First-principles data

In the lab, ZnSnO3 (R-3) shows an optical gap of 3.7 eV (at an unstated temperature, by optical absorption). GLLB-SC gives ilmenite-type ZnSnO3 [R-3] a band gap calculated with the GLLB-SC functional of 3.50 eV.